DFT results

Task: estimate the DFT (r2SCAN) result for Pb3SnO6 in #148.
Answer: lowest optical phonon at the zone centre (negative if imaginary) 64.77 cm⁻¹

Task: estimate the DFT (r2SCAN) result for Th(SeO3)2 in P21/c.
Answer: mean electron mass 5.40 electron masses

Q: What does hybrid DFT (HSE06) give for L12 Pt3Sn in #221 (remark: doubtful: it includes the strain energy of another functional's geometry)?
A: The energy of formation is -0.55 eV per atom.
Experimentally, it has a formation enthalpy of -200 kJ/mol, or -0.52 eV per atom (at 298 K, by direct calorimetry).

Q: What does DFT (r2SCAN) give for V2Ni9Cu in P4/mmm?
A: The interband ε2 (0.5 eV) is 51, the interband ε2 (0.75 eV) is 79, the interband ε2 (1 eV) is 77, the interband ε2 (1.25 eV) is 63, the interband ε2 (1.5 eV) is 64 and the interband ε2 (2 eV) is 44.

Task: estimate the DFT (r2SCAN) result for Lu2Te4O11 in #15.
Answer: calculated least direct gap with spin-orbit coupling 3.84 eV

Task: estimate the DFT (r2SCAN) result for MnPd5Ga in P4/mmm.
Answer: elastic constant (C11) 198 GPa, elastic constant (C12) 110 GPa, elastic constant (C13) 140 GPa, elastic constant (C33) 175 GPa, elastic constant (C44) 69.0 GPa and elastic constant (C66) 65.9 GPa

Q: What does DFT (r2SCAN) give for CuAuGa in P42/mmc?
A: The states at the Fermi level is 0.28 per eV per atom.

Q: What does DFT (r2SCAN) give for the (11-2) surface of Cu3GaAl2Se6 in C2 (ending in 3 Se over Ga2Al, 3 Se and 3 Al, from the bulk band edges)?
A: The surface ionization energy is 5.28 eV.

Q: What does DFT (r2SCAN) give for α-KErW2O8 (temperature: 300 K)?
A: The frequency below which heat is carried (50%) is 55 cm-1 and the frequency below which heat is carried (90%) is 320 cm-1.

Q: What does r²SCAN+U give for CoFeV4O12 in P1?
A: The elastic constant (C11) is 116 GPa, the elastic constant (C12) is 46.2 GPa, the elastic constant (C13) is 43.8 GPa, the elastic constant (C22) is 101 GPa, the elastic constant (C23) is 41.5 GPa and the elastic constant (C33) is 95.5 GPa.

Q: What does r²SCAN+rVV10 give for SmGaSb2 in #20?
A: The nearest neighbours (Ga–Ga) is 2.53 Å, the nearest neighbours (Ga–Sb) is 2.73 Å, the nearest neighbours (Sb–Sb) is 3.05 Å and the nearest neighbours (Sm–Sb) is 3.22 Å.

Task: estimate the r²SCAN+rVV10 result for NaInI2 in #160.
Answer: energy of formation -0.94 eV per atom

Task: estimate the r²SCAN+rVV10 result for C10H22Cl4Cu2N2 in #14.
Answer: density 1.92 g/cm³

Task: estimate the DFT (r2SCAN) result for NiPtP in #31.
Answer: plasma frequency 3.72 eV, rms Fermi velocity 4.43 ×10⁵ m/s, resistivity times mean free path 16.5 ×10⁻¹⁶ Ω m², lowest plasma frequency 3.24 eV, highest plasma frequency 4.34 eV and resistivity times mean free path along best axis 12.4 ×10⁻¹⁶ Ω m²

Q: What does DFT (r2SCAN) give for Ag2CoV2S6 in C2/m?
A: The gap slope with pressure is 25.4 meV/GPa, the calculated gap slope with log volume is -1.40 eV, the log moment slope with log volume is 0.32 and the hydrostatic bulk modulus is 55.2 GPa.

Q: What does HSE06 + SOC give for electrons in BiNbO4 in Cmc21?
A: The Seebeck coefficient at 600 K (doping 1e+18 per cm³) is -580 μV/K, the Seebeck coefficient at 600 K (doping 1e+19 per cm³) is -383 μV/K, the Seebeck coefficient at 600 K (doping 1e+20 per cm³) is -197 μV/K and the Seebeck coefficient at 600 K (doping 1e+21 per cm³) is -66 μV/K.

Task: estimate the DFT (r2SCAN) result for the (101) surface of K8Ag2MoS8 in Cc.
Answer: surface energy 0.20 J/m²

Q: What does HSE06+D3(BJ) give for C12H16CdN2O8 in #12 (under 4.5 GPa)?
A: The mean electron mass is 1.56 electron masses.

Q: What does r²SCAN+rVV10 give for C10H14O3 in P21?
A: The energy above hull is 125 meV/atom, the cohesive energy is 4.71 eV/atom and the density is 1.40 g/cm³.

Q: What does DFT (r2SCAN) give for CsSbO(OH)4 in #2?
A: The mean Bader basin volume (Cs) is 35.2 Å³, the mean Bader basin volume (Sb) is 9.0 Å³, the mean Bader basin volume (O) is 16.7 Å³ and the mean Bader basin volume (H) is 2.0 Å³.

Task: estimate the DFT (r2SCAN) result for Al2GeSe in #122.
Answer: band edge's slope at 300 K (conduction edge at a fixed lattice) -0.19 meV/K, band edge's zero point shift (conduction edge at a fixed lattice) -39 meV and band edge's shift at 300 K (conduction edge at a fixed lattice) -77 meV

Task: estimate the DFT (r2SCAN) result for Cd2GaBiO6 in #146.
Answer: lowest optical phonon at the zone centre (negative if imaginary) 94.89 cm⁻¹

Task: estimate the r²SCAN with HSE06 band edges result for Ag on Nb's site in AgNb3O8 in Ibam (site 8j at 0.24 0.23 0).
Answer: relaxation energy (hole capture at charge -3) 0.59 eV, mean phonon energy (hole capture at charge -3) 50 meV and lower bound on the Huang Rhys factor (hole capture at charge -3) 11.8

Task: estimate the DFT (r2SCAN) result for TiPd8In2 in #12.
Answer: unscreened plasma energy of free electrons 3.35 eV, least unscreened plasma energy over polarisations 3.11 eV, plasmonic quality −ε1/ε2 at 633 nm 0.37, sunlight absorbed by an opaque piece 35 %, daylight through a 10 nm film 16 % and width of hyperbolic range 0.00 eV

Q: What does r²SCAN+U give for SrFe(SeO4)2 in P-1?
A: The other spins edge below the valence band top is 1.32 eV and the other spins edge above the conduction band bottom is 0.15 eV.

Task: estimate the r²SCAN+DMFT at 600 K with U = 3.1 eV result for Al5TaN6 in #12 (u: 3.1, double counting: following, bands: r2scan, kelvin: 600).
Answer: magnetic ions' share of the states at the poorer edge of the gap by DMFT, taken as 0 if there is no gap or a wide band sets it 0.00 %

Q: What does PBEsol+DMFT give for TiAgCu4 in #216?
A: The largest lasting moment of a d shell in the paramagnet is 0.305 μB, the largest instantaneous moment of a d shell is 1.714 μB and the mass enhancement of the quasiparticles is 1.148.

Q: What does DFT (r2SCAN) give for Ba2Cu6P3 in #189?
A: The unscreened plasma energy of free electrons is 2.39 eV, the least unscreened plasma energy over polarisations is 1.14 eV, the lowest plasmon is 11.96 eV, the sunlight absorbed by an opaque piece is 59 %, the daylight through a 10 nm film is 34 % and the width of hyperbolic range is 0.19 eV.

Task: estimate the r²SCAN+rVV10 result for ordered Hf0.5Ti0.5S2 in #10.
Answer: mean electron mass 0.78 electron masses

Task: estimate the r²SCAN+rVV10 result for P63mc GaN(10-10) on I41/a CaMoO4(101).
Answer: work of separation 1.00 J/m², shortest distance across 1.94 Å and interface dipole 1.62 eV

Task: estimate the DFT (r2SCAN) result for chalcopyrite CuInS2 (under 4.5 GPa) (remark: without LO-TO splitting).
Answer: top optical phonon 347 cm⁻¹
As measured, CuInS2 (I-42d) at ambient pressure has a highest zone-centre phonon of 328 cm⁻¹ (infrared spectroscopy).

Task: estimate the r²SCAN+rVV10 with HSE06 band edges result for Br vacancy in CuAlBr4 in P-42c (remark: further charges may be stable).
Answer: zero phonon line (electron capture at charge +1) 2.08 eV, relaxation energy (electron capture at charge +1) 0.79 eV, emission peak if radiative (electron capture at charge +1) 1.28 eV and emission width at 300 K (electron capture at charge +1) 0.49 eV